Simulation summary

Compound	Space group	Case	observed	Theory	Remark	Formation enthalpy [eV per atom]
Cl16Dy3Na7	P-1	-	-	r2SCAN+rVV10	-	-2.4
Ag2Cs2Te4Ti	P42/mcm	NM calculation	-	PBE	-	-0.8
AsO4Sb	Pnma	-	-	HSE06	-	-1.3
RbZn2Bi2	I4/mmm	-	-	r2SCAN+rVV10	-	-0.2
S2SnTi	R-3m	-	-	r2SCAN	-	-1.1
FIPb	P4/nmm	-	-	r2SCAN+rVV10	-	-1.7
CsInMo2O8	P-3m1	-	-	r2SCAN	-	-2.2
Cl6CsKSn2	P4/mmm	-	-	PBEsol	-	-1.4
Li2FePdO4	P2/m	-	-	r2SCAN	-	-1.5
TaO2I	Cmcm	-	-	r2SCAN	-	-2.3
LiNO2W	Cc	-	-	r2SCAN+rVV10	-	-1.8
Ir3La2Pt	R-3m	-	-	r2SCAN	-	-0.9
HgLi2O2	I4/mmm	-	-	PBE	-	-1.4
Ca2Rh3P	R-3m	-	-	r2SCAN	-	-0.8
O4Sn2Ti	P42/mbc	-	-	r2SCAN	-	-2.2
BeMnGeTe4	I-4	-	-	r2SCAN+rVV10	-	-0.3
N3Sr2V	C2/c	-	-	r2SCAN	-	-1.4
B4FeU	Cmmm	-	-	r2SCAN	-	-0.5
GeNaP	R3m	-	-	PBE	-	-0.3
O2SrTeTh	Cmcm	-	-	HSE06	-	-3.1
GdZnI5	P-1	-	-	r2SCAN+rVV10	-	-1.2
BiClCs2F4	P4/mmm	-	-	r2SCAN	-	-2.6
PbPd3S2Tl	R-3m	-	-	r2SCAN	-	-0.5
I4K2Zn	Cmcm	-	-	r2SCAN+rVV10	-	-1.2
Cl2Pd	Immm	-	Cl2Pd (hexagonal): formation enthalpy -173.2 kJ/mol (298 K)	r2SCAN+rVV10	-	-0.7
Fe3SiTi2	R-3m	-	Fe3SiTi2 (alloy, P63/mmc): formation enthalpy -335.4 kJ/mol (isoperibolic calorimetry)	r2SCAN	-	-0.5
LuCrSe3	Pnma	-	-	r2SCAN+rVV10	-	-1.4
C2HfW	P63/mmc	-	-	r2SCAN	-	-0.6
BeHgS2	P3m1	-	-	LDA	-	-0.6
MoS2Te2W	Pm	-	-	optB88-vdW	doubtful: it includes the strain energy of another functional's geometry	-0.5
Ac3AlBeS7	P63	-	-	r2SCAN	-	-2.0
Al3N2Sb	P3m1	-	-	PET-MAD-S 1.6 (machine-learned potential)	-	-0.9